{"compound": "half-Heusler TiPtGe", "space_group": "F-43m", "system": "Cr substituting for Ti, 12.5% Cr", "method": "GGA-PBEsol", "total spin moment ms of the cell [μB]": 2, "highest spin moment of any atom [μB]": 2.352}
{"compound": "Ba2AgBi2", "space_group": "C2/m", "method": "HSE", "calculated E_gap with SO coupling [eV]": 0.00}
{"compound": "TaMoS4", "space_group": "Pm", "method": "r²SCAN+rVV10", "E_hull [meV per atom]": 8, "cohesive energy (E_coh) [eV/atom]": 5.53, "density ρ [g/cm^3]": 5.99, "formation enthalpy with spin-orbit coupling [eV/atom]": -1.090}
{"compound": "ilmenite-type VCuO₃", "space_group": "R3̄, no. 148", "system": "neutral v(O) defect, O-rich", "method": "r²SCAN", "unrelaxed formation energy E_f [eV]": 4.55, "change in net magnetisation [μB]": 2}
{"compound": "Ni₂Co₅Mn₃(1 1 0) slab", "space_group": "P4/mmm, no. 123", "system": "5.2 Å film", "method": "GGA-PBEsol", "remark": "not the ground state", "average nearest-neighbor distance ⟨dNN⟩ [Å]": 2.430, "film thickness measured between the outermost atomic centers [Å]": 4.156, "minimum interatomic distance [Å]": 2.383}
{"compound": "β-brass (ZnCu)", "method": "r²SCAN", "net magnetic moment μ [μB/atom]": 0.0}
{"compound": "MgSrBaP₂", "space_group": "Cmc2₁, no. 36", "method": "r²SCAN and r²SCAN+rVV10", "refractive index na (E ∥ a)": 2.689, "index of refraction for b-polarized light": 2.670, "refractive index nc (E ∥ c)": 2.699}
{"compound": "Y2C electride", "space_group": "R-3m", "system": "(10-14) surface", "method": "r²SCAN+rVV10", "work function [eV]": 2.8, "experiment": "Y2C (R-3m): work function = 2.9 eV (polycrystal, photoelectron spectroscopy)"}
{"compound": "InAlIr₆V₄", "space_group": "I4/mmm, no. 139", "method": "GGA-PBEsol", "bulk elastic modulus [GPa]": 266}
{"compound": "CdCu₂SiTeSe₃", "space_group": "Cm, no. 8", "method": "r²SCAN+SOC", "remark": "The undoped crystal's own electrons and holes change the coefficient by 10 μV/K or more up to 10¹⁸ per cm³ at 600 K and up to 10¹⁹ at 900 K, and the second set's often at heavier doping and lower temperature too. Those values, of which some even have their sign reversed, hang on the gap, and on giving electrons and holes the same relaxation time. r2SCAN usually makes a gap too narrow. HSE06 gives these bands a gap of 1.28 eV", "undoped thermopower S at 600 K with relaxation time inversely proportional to the DOS [uV/K]": -520, "undoped thermopower S at 900 K with relaxation time inversely proportional to the DOS [uV/K]": -331}
{"compound": "9R-barium manganite", "method": "r²SCAN+U, at 300 K with vibrations", "r2SCAN+U volume at 300 K including vibrational effects [A^3/atom]": 13.16, "experiment": "volume = 12.93 Å³/atom (diffraction)"}
{"compound": "ZrAs2O6F2", "space_group": "P-3m1", "system": "at 8 GPa", "method": "LDA", "V/N [A^3/atom]": 11}
{"compound": "RhSb(1 0 1) slab", "space_group": "Pnma, no. 62", "system": "Sb-terminated, with Rh₂Sb beneath", "method": "r²SCAN", "work function [eV]": 4.8}
{"compound": "glassy Si₀.₆₅B₀.₃₅O₁.₈₂", "method": "r²SCAN with HSE06's shift", "remark": "a learned potential made the glass", "calculated Tauc-plot optical bandgap [eV]": 8.218, "refractive index at a wavelength of 633 nm": 1.453}
{"compound": "1T-palladium diselenide", "system": "+1% uniaxial strain along [1-100]", "method": "HSEsol", "V/N [A^3/atom]": 19, "experiment": "unstrained PdSe2 (Pbca): volume = 21.20 Å³/atom (diffraction)"}
{"compound": "Ra2ZrSnO6", "space_group": "Fm-3m", "method": "GGA-PBEsol", "lowest optical-branch frequency at the BZ center (negative for an imaginary mode) [cm⁻¹]": 92.58, "average high-frequency dielectric constant": 4.801, "direction-averaged n(0)": 2.191, "refractive index difference ne − no": 0.000}